Calculated properties

As measured, the (111) surface of CTi (Fm-3m) has a work function of 4.7 eV ((111) face). DFT-r2SCAN gives the rock salt CTi (1 1 1) surface (Fm-3m, no. 225) (terminated by half a layer of Ti over C) an electron work function of 2.5 eV.
r2SCAN+U gives Br6Hg3Te2U (C2/m, no. 12) a U atomic magnetic moment μ(U) of 1.94 μ_B.
DFT-r2SCAN gives the N_i^0 defect in Co2Sb3 (R-3c, no. 167) (30-atom cell) (remark: doubtful: the average over energy may be far from the value at the Fermi level itself, and can even change the other way) a near-Fermi-level density of states (DOS, window half-width ≈ 0.4 eV) of 0.601 states/eV per atom.
r2SCAN+rVV10 gives Pnma NiGe(101) on Pnma PbCl2(001) a minimum interfacial distance of 2.25 angstrom and an interface dipole Δ of 0.77 eV.
DFT-r2SCAN gives AgIn4Sn4 (I-42m, no. 121) a principal EFG component V_zz at the Sn site of -2.31 ×10²¹ V/m² and an EFG asymmetry (Sn) of 0.08.
r2SCAN + spin-orbit coupling predicts that C2Cr3Ge2Ti (P3m1, no. 156) has a net spin magnetization of 0.21 T.
When unstrained CeO2 (Fm-3m) is measured, the volume is 13.20 Å³/atom (diffraction). PET-OMat-S (machine-learned potential) gives ceria (CeO2) (Fm-3m) (+2.4% uniaxial strain along [110]) a mean atomic volume of 14 Å3/atom.
DFT-r2SCAN gives ordered YIn0.5Ga0.5 (Amm2, no. 38) a calculated VBM–CBM gap of 0.0 eV.
PET-OMat-S (machine-learned potential) gives NiRu2W3 (P4/mmm, no. 123) an elastic constant C44 of 149.8 GPa, a polycrystalline Poisson's ratio ν (Hill average) of 0.321, a polycrystalline longitudinal elastic wave velocity v_l of 5.176 km/s, a transverse elastic wave velocity in the polycrystal of 2.660 km/s and a Debye temperature from elastic constants of 363.8 K.
r2SCAN+rVV10 predicts that FrS2Y (P63/mmc, no. 194) has a distance to the convex hull of 0.0 meV atom⁻¹, a volumetric mass density of 5.31 g/cm3 and a ΔE_f with SOC of -2.133 eV per atom.
DFT-r2SCAN predicts that ordered Mg0.5Zn0.5O (P-4m2, no. 115) (+2% biaxial strain in the (001) plane) has a strain energy of 2.570 meV atom⁻¹ and a mean in-plane stress (negative in compression) of 1.747 GPa.
In experiments on SZr (P4/nmm), the volume is 19.88 Å³/atom (diffraction). vdW-DF3-opt1 predicts that SZr (P4/nmm, no. 129) has a mean atomic volume of 18 Å3/atom.
r2SCAN+U+rVV10 gives CaCl6TiTl (C2/c, no. 15) a principal EFG component V_zz at the Tl site of -2.47 ×10²¹ V/m², an EFG asymmetry (Tl) of 0.65, a principal EFG component V_zz at the Ca site of 0.98 ×10²¹ V/m², an EFG asymmetry (Ca) of 0.26, a magnitude of the Ca quadrupole coupling constant of 0.970 MHz and a highest-frequency Ca NQR line of 0.206 MHz.
DFT-r2SCAN predicts that C3Co3Mn4Sc2 (C2/c, no. 15) has a closest Mn–C contact distance of 1.94 angstrom, a closest Sc–C contact distance of 2.25 angstrom and a smallest cobalt–cobalt separation d_min of 2.53 angstrom.
DFT-r2SCAN gives La2Ru (P42/mnm, no. 136) a calculated VBM–CBM gap of 0.0 eV.
DFT-r2SCAN gives ZnV2Te2O10 (P-1) an energy offset between the first and second valence bands of 0.35 eV.
r2SCAN with HSE06 band edges predicts that the V_S defect in Mg6S5Se (C2/m, no. 12) (site 4g at 0 0.33 0) (remark: further charges may be stable) has a trap level E_t − E_v (+2/+1) of 2.29 eV, a trap depth E_c − E_t (+2/+1) of 1.25 eV, a trap level E_t − E_v (+1/0) of 2.63 eV and a trap depth E_c − E_t (+1/0) of 0.90 eV.
DFT-r2SCAN predicts that FeSi-type MnSi has a shear modulus of 107 GPa and an elastic modulus of 269 GPa.
DFT-r2SCAN gives Ir5Nd (P6/mmm, no. 191) an unscreened free-carrier plasma energy ħω_p of 5.50 eV, a smallest principal Drude plasma energy ħω_p of 4.86 eV, a position of the lowest plasmon resonance of 10.28 eV, a plasmonic quality factor −ε_1/ε_2 at 633 nm of 0.69, a solar-weighted absorptance of an optically thick sample of 29 % and a visible transmittance T_vis at a film thickness of 10 nm of 19 %.
DFT-HSE06 predicts that Al3O3N (Pnma) has a calculated min. direct gap of 5.89 eV and a bandgap calculated with spin–orbit coupling (SOC) of 5.89 eV.
r2SCAN+rVV10 gives the 2D heterostructure GaGeTe/GeSe an E_b of 17.29 meV Å⁻² and a vertical distance between the layers of 3.516 angstrom.
DFT-HSE06 predicts that GaSiPN4 (I212121) has a calculated VBM–CBM gap of 4.9 eV.
MS0 predicts that Fe7N2Zn (I4/mmm, no. 139) (remark: doubtful: it includes the strain energy of another functional's geometry) has a formation enthalpy of 0.1 eV per atom.
r2SCAN+rVV10 with HSE06 band edges gives Im-3m V(110) on Pca21 ZrO2(110) (remark: this method failed a lab check: a barrier's change between two metals on one substrate) a φ_Bn of 1.05 eV and a φ_Bp of 4.45 eV.
DFT-r2SCAN predicts that GeO6Sc2Zn (R3, no. 146) (at 300 K) has an upper cut-off frequency enclosing 50% of the integrated spectral thermal conductivity κ(ω) of 64 cm^-1 and an upper cut-off frequency enclosing 90% of the integrated spectral thermal conductivity κ(ω) of 201 cm^-1.
DFT-r2SCAN predicts that Ca3In12Sn (P4/mmm, no. 123) has an unscreened free-carrier plasma energy ħω_p of 5.44 eV, a smallest principal Drude plasma energy ħω_p of 4.28 eV, a position of the lowest plasmon resonance of 11.49 eV, a plasmonic quality factor −ε_1/ε_2 at 633 nm of 2.0, a solar-weighted absorptance of an optically thick sample of 15 % and a visible transmittance T_vis at a film thickness of 10 nm of 20 %.
DFT-r2SCAN predicts that CdCs2F12Hg3 (R-3m, no. 166) has a formation enthalpy of -1.9 eV per atom.
DFT-r2SCAN predicts that Rh2Al (Pnma) has an ε_2^inter(0.5 eV) of 83, an ε_2^inter(0.75 eV) of 65, an ε_2^inter(1 eV) of 49, an ε_2^inter(1.25 eV) of 47, an ε_2^inter(1.5 eV) of 41 and an ε_2^inter(2 eV) of 30.
DFT-r2SCAN predicts that CrFe5Ta6 (Cmmm, no. 65) has a total magnetic moment per atom of 0.3 μB per atom.
DFT-HSE06 predicts that CMoNTa (P-3m1, no. 164) has a formation enthalpy of -0.4 eV per atom.
r2SCAN+rVV10 predicts that the cubic TaC(100)/monoclinic MoTe2(001) interface has a work of separation of 0.930 J/m^2, a minimum interfacial distance of 2.86 angstrom and a contact potential across the interface of -1.12 eV.
DFT (LDA) gives BeZnTe2 (Pmc21) an electron effective mass m* of 0.32 m0.